First-principles data

Q: What does PET-OMat-S (machine-learned potential) give for Hf2ZrS2Se2Te2 (C2/m) (remark: doubtful: it includes the strain energy of another functional's geometry)?
A: The E_f is -1.3 eV per atom.

Q: What does r²SCAN give for MnPd3In2 (Cmmm)?
A: The net magnetic moment μ is 0.0 μ_B/atom.

Task: estimate the r²SCAN result for AgCuSe2 (P21/c).
Answer: mean nearest-neighbor separation 2.417 Å, lattice parameter along the a axis 6.305 Å, c lattice constant 6.279 Å, cell angle beta (conventional cell) 106.3 deg and average nearest-neighbor distance at the 3-coordinate Se site 2.469 Å

Task: estimate the r2SCAN+rVV10 result for Imma Zn2SnO4(101) [spinel (111)] on 4H SiC(0001)A.
Answer: W_sep 5.16 J m-2 and shortest interfacial contact distance 1.71 Å

Q: What does r2SCAN+rVV10 give for BaSnS2 (Pm)?
A: The normalized first moment of the occupied S 3p projected density of states about the VBM is -2.49 eV.

Q: What does r2SCAN+U give for AgFeGeO4 (I-4)?
A: The site magnetic moment (max.) is 3.80 μ_B, the μ_0M_s is 0.00 T and the ferromagnetic stabilization energy relative to the lowest competing magnetic order is -4 meV per magnetic atom.

Task: estimate the r2SCAN+rVV10 shifted to the HSE06 gap result for C12H16Br2CuN4O4 (P21/c).
Answer: long-wavelength index of refraction 1.69, electronic dielectric constant 2.87, refractive index n (λ = 589 nm) 1.72, long-wavelength birefringence 0.262, optical anisotropy Δn (589 nm) 0.281 and νd 37

Q: What does r²SCAN give for MgFe2Pd8 (C2/m)?
A: The Fe 3d electron count per atom (filled states) is 6.4, the DOS-weighted average of E − EF over occupied Fe 3d states is -3.94 eV, the Pd 4d electron count per atom (filled states) is 9.4 and the DOS-weighted average of E − EF over occupied Pd 4d states is -2.85 eV.

Task: estimate the r²SCAN result for Ti5Ge2As2 (Cmce).
Answer: ε″ (interband, 3 eV) 14 and ε″ (interband, 5 eV) 11

Q: What does SCAN+rVV10 give for a (11-20) slab of Ga2Al2NP3 (P3m1) (t_film = 3.7 Å) (remark: doubtful: it includes the strain energy of another functional's geometry)?
A: The surface energy σ is 0.6 J m-2.

Q: What does r²SCAN give for HoPt4In (F-43m)?
A: The ε1 at 633 nm is 8.3 and the dielectric loss factor ε″ at 633 nm wavelength is 26.

Task: estimate the HSEsol result for Co2B (I4/mcm).
Answer: volume 8 Å3/atom
Measurements on it find a volume of 8.85 Å³/atom (diffraction).

Task: estimate the r2SCAN+rVV10 with HSE06 band edges result for PbTiO3(100) [P4mm] covered by PbF2(110) [Fm-3m].
Answer: Ev(film) - Ev(substrate) -1.19 eV and Ec(film) - Ec(substrate) 1.38 eV

Q: What does r2SCAN+rVV10 give for HfTiMoS6 (R3)?
A: The net magnetic moment μ is 0.2 μ_B/atom.

Q: What does LDA give for a (010) slab of ordered Ba0.5Ca0.5N2 (C2/m)?
A: The work function φ is 2.3 eV.

Q: What does r²SCAN give for ScPdCu (Cmcm)?
A: The ε1 at 633 nm is -5.4 and the dielectric loss factor ε″ at 633 nm wavelength is 13.

Q: What does r²SCAN give for K2CeCu2S4 (C2/m)?
A: The n-type DOS effective mass is 23 m0, the conduction-band effective DOS at 300 K is 2.8e+21 cm^-3, the splitting between the lowest and second-lowest conduction bands is 0.00 eV, the effective mass of holes is 1.6 m0, the density of states effective mass of holes is 5.0 m0 and the effective density of states in the valence band at 300 K is 2.8e+20 cm^-3.

Q: What does r²SCAN give for Mg2NiCr3S8 (R-3m) (at 600 K)?
A: The 50% thermal conductivity accumulation frequency is 61 1/cm and the 90% thermal conductivity accumulation frequency is 178 1/cm.

Task: estimate the PBEsol result for Ga2NP (R3m) (uniaxial strain ∥ [1-100]: +2%, transverse dimensions constant).
Answer: mean density of states in a window of roughly ±0.2 eV centred on EF 0.078 states/eV per atom, direction-averaged Drude plasma frequency 1.577 eV, orientation-averaged ρλ product 89.83 10⁻¹⁶ Ω m², strain energy 3.385 meV per atom and axial stress under uniaxial loading (tensile positive) 3.470 GPa

Task: estimate the r²SCAN result for Y3Cu4Ga4 (Immm).
Answer: ħω_p (intraband, unscreened) 3.84 eV, minimum Drude plasma frequency over polarization directions 3.72 eV, lowest plasmon energy 14.05 eV, plasmonic quality factor −ε1/ε2 at 633 nm 0.26, absorptance averaged over the solar spectrum in the opaque limit 42 % and luminous transmittance of a 10 nm thick film 35 %

Q: What does r²SCAN give for Rb3Ba2NpO6 (C2/m)?
A: The elastic tensor component C11 is 125 GPa, the elastic tensor component C12 is 52.3 GPa, the elastic tensor component C13 is 26.4 GPa, the elastic tensor component C22 is 115 GPa, the elastic tensor component C23 is 21.4 GPa and the elastic tensor component C33 is 88.3 GPa.

Q: What does r2SCAN+U give for Sr2LaMn2O7 (I4mm)?
A: The calculated band gap of the insulating spin channel is 2.83 eV.

Q: What does HSE06 give for Mg3ZnNi2In3 (P-62m)?
A: The calculated band gap Eg is 0.0 eV.

Q: What does PBEsol give for ordered ZnS0.5Te0.5 (P3m1) (+2.4% isotropic strain within the (11-20) plane)?
A: The lowest q = 0 optical phonon frequency ν_opt (minus sign if imaginary) is 28.68 1/cm.